Calculated properties

Formula  Symmetry  System  Functional  Remark  Result  expt.
B2 MnNi  Pm-3m  interstitial F  r2SCAN  with a doubt in its output  binding energy (BE) of one additional F atom 0.26 eV  -
a-O-Hf (33.3 at.% Hf, balance O)  -  platinum replacing hafnium, site average  r2SCAN  the same calculation in HSE06 failed its lab check; a learned potential made the glass  (+/0) defect level above the top of the valence band 0.45 eV; (0/-) defect level above the top of the valence band 1.97 eV; (-/2-) defect level above the top of the valence band 1.48 eV; (2-/3-) defect level above the top of the valence band 3.17 eV; (3-/4-) defect level above the top of the valence band 2.62 eV; (0/2-) defect level above the top of the valence band 1.73 eV  -
Sr2MgAg2  C2/c  -  r2SCAN  -  Sr 4d projected DOS at the Fermi level (states/eV per Sr atom) 0.70; Ag 4d projected DOS at the Fermi level (states/eV per Ag atom) 0.031  -
1T-TiS$_{2}$  -  -  r2SCAN+rVV10  -  formation energy from the elements -1.51 eV/atom  formation enthalpy -407 kJ/mol (powder, thermochemical tables of Kubaschewski et al.)